Laboratory data

Researchers measured Na3Li3In2F12 (Ia-3d, Z = 8, diffraction) and found that its cell volume is 2045 Å³.
When NaPrO2 (tetragonal α-LiFeO2 structure, I41/amd, 16 atoms per cell) is measured, the cell volume is 248.8 Å³.